Simulation summary

compound & space group & method & remark & result & experiment \\
\hline
Tb2Ru2O7 & Fd-3m & r2SCAN shifted to the HSE06 gap & 4f levels left out & long-wavelength refractive index 2.58; high-frequency dielectric constant ε_∞ 6.67; optical constant n at 589 nm 2.94; direct-transition absorption onset at α = 1 × 10⁴ cm⁻¹ 1.85 eV; calculated excess of the optical onset over the energy gap 0.28 eV; direct-transition absorption onset at α = 10 × 10⁴ cm⁻¹ 2.03 eV & - \\
Na2TlGdO4 & Fmmm & r2SCAN shifted to the HSE06 gap & - & long-wavelength refractive index 2.05; high-frequency dielectric constant ε_∞ 4.20; optical constant n at 589 nm 2.17; birefringence in the long-wavelength limit 0.023; birefringence at 589 nm 0.031; direct-transition absorption onset at α = 1 × 10⁴ cm⁻¹ 2.35 eV & - \\
cubic Cs2HgTe & Fm-3m & r2SCAN shifted to the HSE06 gap + SOC & - & long-wavelength refractive index 2.43; high-frequency dielectric constant ε_∞ 5.91; optical constant n at 589 nm 3.09; direct-transition absorption onset at α = 1 × 10⁴ cm⁻¹ 2.33 eV; calculated excess of the optical onset over the energy gap 0.14 eV; direct-transition absorption onset at α = 10 × 10⁴ cm⁻¹ 2.36 eV & - \\
alpha-KrF2 & I4/mmm & r2SCAN+rVV10 shifted to the HSE06 gap & - & long-wavelength refractive index 1.75; high-frequency dielectric constant ε_∞ 3.07; optical constant n at 589 nm 1.79; birefringence in the long-wavelength limit 0.897; birefringence at 589 nm 0.977; direct-transition absorption onset at α = 1 × 10⁴ cm⁻¹ 5.49 eV & - \\
monoclinic C5H6N4O3 & P2_1/c & r2SCAN+rVV10 shifted to the HSE06 gap & - & long-wavelength refractive index 1.81; high-frequency dielectric constant ε_∞ 3.27; optical constant n at 589 nm 1.86; birefringence in the long-wavelength limit 0.148; birefringence at 589 nm 0.170; Abbe value 18 & - \\
monoclinic Na2CdGe2Se6 & Cc & r2SCAN+rVV10 shifted to the HSE06 gap & - & long-wavelength refractive index 2.38; high-frequency dielectric constant ε_∞ 5.66; optical constant n at 589 nm 2.57; birefringence in the long-wavelength limit 0.042; birefringence at 589 nm 0.049; direct-transition absorption onset at α = 1 × 10⁴ cm⁻¹ 2.59 eV & - \\
orthorhombic CsCaGaS3 & Cmcm & r2SCAN+rVV10 shifted to the HSE06 gap & - & long-wavelength refractive index 2.05; high-frequency dielectric constant ε_∞ 4.21; optical constant n at 589 nm 2.13; birefringence in the long-wavelength limit 0.053; birefringence at 589 nm 0.058; Abbe value 19 & - \\
orthorhombic CoF2 & Pnma & r2SCAN+U shifted to the HSE06 gap & - & long-wavelength refractive index 1.53; high-frequency dielectric constant ε_∞ 2.34; optical constant n at 589 nm 1.54; birefringence in the long-wavelength limit 0.050; birefringence at 589 nm 0.052; Abbe value 67 & CoF2 (P42/mnm): refractive index 1.547 (at 589 nm, greatest principal value); CoF2 (rutile, P42/mnm): electronic permittivity 2.25 (single crystal, in the basal plane, 300 K, infrared reflectivity) \\
RbRhTeO6 & P312 & r2SCAN shifted to the HSE06 gap & - & long-wavelength refractive index 2.16; high-frequency dielectric constant ε_∞ 4.66; optical constant n at 589 nm 2.00; birefringence in the long-wavelength limit 0.318; birefringence at 589 nm 0.963; direct-transition absorption onset at α = 1 × 10⁴ cm⁻¹ 1.83 eV & - \\
monoclinic Co4InO8 & C2/m & r2SCAN+U shifted to the HSE06 gap & - & long-wavelength refractive index 2.44; high-frequency dielectric constant ε_∞ 5.95; optical constant n at 589 nm 2.72; birefringence in the long-wavelength limit 0.382; birefringence at 589 nm 0.692; direct-transition absorption onset at α = 1 × 10⁴ cm⁻¹ 2.28 eV & - \\
RbIO4 & I41/a & r2SCAN shifted to the HSE06 gap & - & long-wavelength refractive index 1.69; high-frequency dielectric constant ε_∞ 2.85; optical constant n at 589 nm 1.72; birefringence in the long-wavelength limit 0.006; birefringence at 589 nm 0.005; Abbe value 34 & refractive index 1.621 (powder, at 589 nm, along c, grain immersion in white light) \\
K2Mn3S4 & P2/c & r2SCAN shifted to the HSE06 gap & - & long-wavelength refractive index 2.10; high-frequency dielectric constant ε_∞ 4.41; optical constant n at 589 nm 2.19; birefringence in the long-wavelength limit 0.098; birefringence at 589 nm 0.121; Abbe value 16 & - \\